First-principles data

With DFT-r2SCAN, we obtain for AlNbZn (space group Amm2, #38) a product of resistivity and electron mean free path along the least favourable axis of 37.5 ×10⁻¹⁶ Ω m². With DFT-r2SCAN, we obtain for Rb2U3O8(TeO3)2 (space group P-1) an E_hull of 0.0 meV/atom, a cohesive energy of 5.53 eV per atom, a ρ of 5.96 g cm⁻³ and a spin-orbit-corrected formation energy per atom of -2.578 eV per atom. With r²SCAN+rVV10 shifted to the HSE06 gap, we obtain for C16H14 (space group C2/c) a n(0) of 1.73, an electronic dielectric constant of 2.99, a real part of the complex refractive index at 589 nm of 1.75, a long-wavelength refractive-index anisotropy of 0.020, a 589 nm birefringence of 0.022 and an Abbe coefficient of 59. With DFT-PBEsol, we obtain for an AsInTeZn(11-20) slab (space group R3m, #160) (8.6 Å film) a surface energy γ of 0.4 J m-2. Calculations on a random alloy of Zn0.875Mg0.125TiO3 (space group R-3) with DFT-r2SCAN yield a ΔE_f of -2.7 eV per atom. With DFT-r2SCAN, we obtain for NiZn3Zr2 (space group P63/mmc, #194) a volume-specific absorption cross-section σ_abs/V of a small sphere in H₂O (400–700 nm) of 18 μm²/μm³ and a volume-specific absorption cross-section σ_abs/V of a small sphere in H₂O (700–1350 nm) of 4.8 μm²/μm³. Calculations on HfMn5Ta4 (space group P4/mmm, #123) with DFT-r2SCAN yield a plasma frequency ω_p of 4.12 eV, an RMS Fermi velocity of 4.90 ×10⁵ m/s, a ρ_0λ product of 16.5 ×10⁻¹⁶ Ω m², a ħω_p,min of 3.56 eV, a Drude plasma energy (maximum over directions) of 4.37 eV and a resistivity–mean free path product along the best axis of 15.2 ×10⁻¹⁶ Ω m². With r²SCAN with HSE06 band edges, we obtain for Ag on Ga's site in AgGaGeS4 (space group I-4) (in the growth that favours it most) an energy of formation for net charge +1 with the electron chemical potential at the VBM of 1.42 eV, an energy of formation for net charge -1 with the electron chemical potential at the VBM of 2.63 eV, an energy of formation for net charge -2 with the electron chemical potential at the VBM of 4.24 eV, an energy of formation for net charge -3 with the electron chemical potential at the VBM of 7.50 eV and an energy of formation for net charge -4 with the electron chemical potential at the VBM of 10.50 eV. Calculations on Lu(CH3ON)2(HCO2)3 (space group C2) with DFT-r2SCAN (remark: signs depend on the cell's orientation) yield an e14 of 0.06 C/m², an e16 of 0.03 C/m², an e21 of 0.14 C/m², an e22 of 0.24 C/m², an e23 of 0.06 C/m² and an e25 of 0.11 C/m². With r²SCAN+rVV10, we obtain for Se_Pt^0 (site 4 of 4) in Pt4SSe5Te2 (space group P1, #1) (24-atom cell, from the pure elements) an energy of formation of 2.0 eV. With DFT-r2SCAN, we obtain for Au2NiZr6 (space group P-62m, #189) a single-crystal elastic constant C11 of 170 GPa, a single-crystal elastic constant C12 of 105 GPa, a single-crystal elastic constant C13 of 103 GPa, a single-crystal elastic constant C33 of 138 GPa and a single-crystal elastic constant C44 of 20.9 GPa. With DFT-r2SCAN, we obtain for cadmium monosulfide (space group P63mc, #186) a powder d_eff of 8.61 pm/V, a maximum SHG coefficient d for parallel pump and harmonic polarizations of 15.4 pm/V and a Miller's delta of 0.097 pm/V. Calculations on AlMnO4 (space group I41md, #109) with r²SCAN+U yield a manganese site moment of 2.52 Bohr magnetons. With DFT-r2SCAN, we obtain for Ca4ScSe8Y3 (space group R-3m, #166) a modulus of rigidity (G) of 43.1 GPa, a Young modulus of 106 GPa, a Poisson's coefficient ν of 0.23, a ρ of 4.71 g cm⁻³, a bulk modulus of elasticity of 66.5 GPa and a universal anisotropy index A^U of 0.90. Calculations on SrCrO4 (space group I41/a) with BEEF-vdW yield a calculated max. energy gap near E_F of 2.555 eV and a calculated occupied-unoccupied gap of 2.555 eV. Experiment gives SrCrO4 (monazite-type, P21/c) a band gap of 2.45 eV (optical absorption). Calculations on O4SbSc (space group Cmmm, #65) with DFT-r2SCAN yield a ρ of 5.38 g cm⁻³, an energy relative to competing phases of -83 meV/atom and a cohesive energy of 5.54 eV per atom. With DFT-r2SCAN, we obtain for Nb2Ru3Ge2 (space group R3m) a hole effective mass in the ab plane of 0.45 m_0 and a hole mass parallel to the c-axis of 2.1 m_0. Calculations on GeO2SiSr6 (space group Imm2, #44) (at 0.5 GPa) with DFT-r2SCAN yield a wavenumber of the lowest-lying optical phonon at the Brillouin zone centre (negative if imaginary) of 10.97 cm-1. With DFT-r2SCAN, we obtain for In2YZn2 (space group I4/mmm, #139) a ΔE_f of -0.4 eV per atom. Calculations on Gd4GeO8 (space group Pnma, #62) (at 300 K) with DFT-r2SCAN yield a phonon frequency at which cumulative κ_lat reaches 50% of the total of 61 cm-1 and a phonon frequency at which cumulative κ_lat reaches 90% of the total of 168 cm-1. Calculations on C14H10Br2 (space group P21/c) (at 1 GPa) with HSE06+D3 (remark: doubtful: the result may have an error that comes from the set-up or the analysis) yield a CBM effective mass of 2.39 m_0. With r²SCAN+rVV10 with HSE06 band edges, we obtain for TmAu(110) [Pm-3m] deposited on Sr3GeO(100) [Pnma] (remark: this method failed a lab check: a barrier's change between two metals on one substrate; 4f levels left out) an n-type Schottky barrier height of 0.72 eV and a p-type Schottky barrier height of -0.07 eV. Calculations on KBr(100) [Fm-3m] grown on CaCrO4(110) [I41/amd], fit 3 with r²SCAN+rVV10 yield a work of separation W_sep of 0.294 J m-2, a shortest distance across the interface of 2.57 Å and an interface dipole of -0.619 eV. Calculations on a SnV(10-10) slab (space group P6/mmm, #191) (12.5 Å film) with HISS yield a calculated energy band gap of 0.0 eV. Calculations on MnRh2V (space group P4/mmm, #123) with DFT-r2SCAN yield a vanadium site moment of -1.33 Bohr magnetons, a manganese site moment of 3.60 Bohr magnetons and a rhodium site moment of 0.18 Bohr magnetons. Calculations on a sodium zinc orthophosphate(010) slab (space group P21/c, #14) with r²SCAN+rVV10 yield a surface energy γ of 0.6 J m-2. Calculations on Cu2HfP2 (space group P-3m1, #164) with DFT-r2SCAN yield a principal component of the electric field gradient at the hafnium site of -3.01 ×10²¹ V/m², an EFG asymmetry (Hf) of 0.00, a modulus of the hafnium nuclear quadrupole coupling e²Qq/h of 246 MHz, a highest NQR transition frequency for Hf of 52.6 MHz, a principal component of the electric field gradient at the copper site of 0.68 ×10²¹ V/m² and an EFG asymmetry (Cu) of 0.00. Calculations on Al3AsPSb (space group P3m1, #156) with DFT-PBEsol (remark: doubtful: the gap is so narrow that the bands may be inverted) yield a CBM effective mass of 0.35 m_0. With r²SCAN+rVV10, we obtain for AsGa4N5 (space group Pm, #6) (no spin) a ρ of 5.79 g cm⁻³ and a cohesive energy of 4.39 eV per atom. Calculations on IrNi2Sc4Zn (space group R-3m, #166) (-1% uniaxial strain along [1-100]) with DFT-r2SCAN yield a density of electronic states g(E) within roughly 0.2 eV on either side of the Fermi level of 0.576 states/eV per atom, a strain energy of 0.795 meV/atom and a uniaxial tensile stress (negative in compression) of -1.443 GPa. Calculations on Na3S8Y3Zr (space group R-3m, #166) with DFT-HSE06 yield a calculated minimum direct band gap of 2.80 eV and a calculated band-gap energy (incl. SOC) of 2.77 eV. With DFT-HSE06, we obtain for ordered PbGe0.75Sn0.25 (space group Cm, #8) a mean atomic volume of 31 Å³ per atom.